Crystal & Symmetry & System & Method & Result & observed \\
\hline
triclinic VCoLa2O6 & P-1 & - & r²SCAN+U & volume per atom 12 Å^3/atom & - \\
D022 titanium trialuminide & - & - & DFT (PBE) & volume per atom 16 Å^3/atom & - \\
orthorhombic PdNb2 & Fmmm & - & DFT (PBEsol) & density ρ 9.87 g/cc; density of states at the Fermi level 0.67 per eV per atom & - \\
Ga4SeS5 & Pmm2 & - & r²SCAN+rVV10 & density ρ 3.93 g/cc; atomisation energy per atom 3.81 eV per atom & - \\
SnGeS4 & P2/m & sheet, 2 layers & PET-OMat-S+D3(BJ) (machine-learned potential) & cleavage energy 0.3 J m⁻² & - \\
hexagonal lithium phosphide & P63/mmc & +0.5% (11-20) biaxial strain & r2SCAN meta-GGA & harmonic average of the effective mass of holes over crystal directions 0.667 mₑ & - \\
triclinic Al2Si3O8F2 & P1 & start: r²SCAN & G0W0@r²SCAN & minimum direct band gap E_g (G0W0 on r2SCAN) 9.58 eV; G₀W₀/r²SCAN gap difference E_g(direct) − E_g(fundamental) 0.00 eV & - \\
orthorhombic SnHg2Se4 & Pmn21 & - & r²SCAN+rVV10 & volume per atom 29 Å^3/atom & SnHg2Se4 (I-4): volume = 27.55 Å³/atom (diffraction) \\
tetragonal SnZnTl2Te4 & I-42m & - & r²SCAN+rVV10 & total magnetic moment per atom 0.0 Bohr magnetons per atom & - \\
NiCrSe2 & R3m & - & r2SCAN meta-GGA & maximum local magnetic moment 3.01 μ_B; magnetic polarization J 0.36 T; magnitude of the spin polarisation P at the Fermi energy 56 %; energetic preference for ferromagnetism over the lowest-lying alternative ordering 18 meV per magnetic atom & - \\
LaAuSn & P63mc & - & r2SCAN meta-GGA & density ρ 9.53 g/cc; atomisation energy per atom 4.49 eV per atom; density of states at the Fermi level 0.11 per eV per atom & - \\
cadmoselite (cadmium selenide) & - & - & HSE06@PBE & theoretical lowest direct band-gap energy E_dir 1.451 eV & band gap = 1.7 eV (hexagonal) \\